Task: estimate the r²SCAN result for chalcopyrite-type ZnSnSb₂.
Answer: lowest zone-center optical phonon frequency (negative if imaginary) 49.16 cm⁻¹, average lattice thermal conductivity at 300 K 12.68 W/mK, basal-plane (⊥ c) lattice thermal conductivity at T = 300 K 12.64 W/mK, lattice thermal conductivity in the c direction at 300 K 12.76 W/mK and κl,avg (300 K, no isotope scattering) 13.00 W/mK
In experiments on it, the thermal conductivity is 4.1 W/(m K) (polycrystal, 85% dense, 295 K, less the electrons' part, laser flash).

Task: estimate the r2SCAN+U+rVV10 result for Rb₂MnCl₆ in Fm-3m (remark: without LO-TO splitting).
Answer: highest optical phonon frequency at Γ 349 cm⁻¹

Q: What does r²SCAN give for MnCoGe in P63mc (remark: the magnetic order is undecided)?
A: The maximum atomic magnetic moment μ_max is 3.54 μ_B, the saturation magnetisation μ_0M_s is 0.00 T, the magnitude of the spin polarization at the Fermi level is 0.00 % and the energy by which FM order is favored over the best competing order is -1 meV per magnetic atom.
As measured, MnCoGe (hexagonal Ni2In-type, P63/mmc) has an ordered moment of 2.4 μB (for Mn, NMR). As measured, MnCoGe (orthorhombic TiNiSi-type, Pnma) has a saturation moment per atom of 1.287 μB (literature measurement).

Task: estimate the r2SCAN shifted to the HSE06 gap result for ScAlCO in P6₃mc.
Answer: zero-frequency electronic refractive index 2.54, optical permittivity ε_opt 6.46, index of refraction at 589 nm 2.71, static electronic birefringence 0.215, Δn at 589 nm 0.297 and threshold energy for direct absorption of 1 per micrometer 3.48 eV

Task: estimate the r2SCAN and r2SCAN+rVV10 result for Pb₂GeS₄ in P2₁/c.
Answer: frequency of the highest polar LO mode 419 cm⁻¹

Q: What does r²SCAN give for Na4MgGe2Se6 in C2 (at 300 K)?
A: The median heat-carrier MFP is 13 nm, the median group speed of heat-conducting phonon modes is 2.0 km s⁻¹ and the median τph (heat carriers) is 5.9 ps.

Q: What does PET-MAD-S 1.6 (machine-learned potential) give for Bi2Ir2O7 in Fd-3m?
A: The V/N is 12.6 Å3/atom.

Q: What does r²SCAN give for LaOS in Cmce?
A: The 1D u_rms(La) at 0 K is 0.033 Å, the 1D u_rms(O) at 0 K is 0.058 Å and the 1D u_rms(S) at 0 K is 0.055 Å.